First-principles data

[PW91] tetragonal ordered Mg0.75Zn0.25O (space group P4/mmm), -1.6% equibiaxial strain in (001): calculated smallest direct gap = 3.385 eV
[r2SCAN] monoclinic NbSbO4 (space group C2/c): net moment = 0.00 μB per atom
[r2SCAN] Li8BaPd (space group Fm-3m): energy of formation = -0.06 eV per atom
[HSE06] cubic NaSrYWO6 (space group F-43m): calculated least direct gap = 3.98 eV
[HSE06] rhombohedral Li2ScZrN3 (space group R3m): calculated least direct gap = 3.05 eV
[r2SCAN] tetragonal KLuTa2O7 (space group I-4m2): density = 7.69 g/cm³, energy above competing phases = 61 meV/atom, cohesive energy = 6.92 eV/atom
[PBEsol] trigonal TaWC (space group P3m1): energy of formation = -0.39 eV per atom
[PBE0] Cu2O (space group Pn-3m), -1.5% biaxial strain in the (001) plane: calculated band gap = 2.69 eV [experiment: unstrained Cu2O (Pn-3m): band gap 2.17 eV (300 K, direct)]
[r2SCAN] Sillén-type BaBiO2Br (space group Cmcm): calculated band gap = 3.62 eV
[PBEsol] orthorhombic MgCd2S3(010) (space group Imm2), d_slab = 12.2 Å: surface ionization energy = 6.32 eV
[WC] rhombohedral Al4C3: calculated smallest direct gap = 1.949 eV
[r2SCAN+rVV10] rhombohedral Na4BaP2 (space group R-3m): density = 2.77 g/cm³, energy above competing phases = 19 meV/atom, cohesive energy = 2.65 eV/atom
[r2SCAN] KTP-type RbGeO(PO4): volume = 12.9 Å³ per atom
[r2SCAN+rVV10] BaPdCl4 (space group Pbcn): net moment = 0.00 μB per atom
[r2SCAN] orthorhombic Cs2MnV2O6Br2 (space group Cmm2): largest atomic moment = 3.95 μB, magnetisation = 0.00 T, lead of parallel spins over the best other order = -35 meV per magnetic atom
[AM05] wurtzite GaN, -1% uniaxial deformation along [0001]: volume = 11.4 Å³ per atom [experiment: unstrained GaN (P63mc): volume 11.52 Å³/atom (diffraction)]
[r2SCAN+rVV10 fit to orders] In2CrBr4 (space group Cmce): magnon bandwidth by the fit to orders = 186 meV, Curie-Weiss temperature by the fit to orders = 721 K
[HSE06] orthorhombic SnBr2 (space group Pnma): calculated band gap = 3.20 eV [experiment: band gap 3.4 eV (powder, 300 K, diffuse reflectance)]
[r2SCAN+rVV10] monoclinic CoMnSe2 (space group Pc): largest atomic moment = 3.93 μB, magnetisation = 0.00 T, lead of parallel spins over the best other order = -191 meV per magnetic atom
[PBEsol] trigonal TaNbMo (space group P3m1): density of states within about 0.2 eV of the Fermi level = 0.903 states/eV per atom, shear modulus (Hill average) = 64.74 GPa, Young's modulus (Hill average) = 176.7 GPa, elastic constant C11 = 307.6 GPa, elastic constant C12 = 173.9 GPa, elastic constant C13 = 186.1 GPa
[r2SCAN] rhombohedral AlNbCSi (space group R3m), at the lattice parameters of VNbCSi: density of states within about 0.2 eV of the Fermi level = 0.271 states/eV per atom, mean Fermi velocity = 6.175 10⁵ m/s
[PBEsol] zinc-blende InSb (space group F-43m), at 6 GPa: volume = 31.1 Å³ per atom [experiment: InSb (F-43m) at ambient pressure: volume 34.12 Å³/atom (diffraction)]
[PBEsol] trigonal NiAl2 (space group P-3m1): lowest optical phonon at the zone centre (negative if imaginary) = 170.4 cm⁻¹
[r2SCAN] orthorhombic MnSeO3 (space group Pnma): density = 4.91 g/cm³, energy above competing phases = 112 meV/atom, cohesive energy = 4.19 eV/atom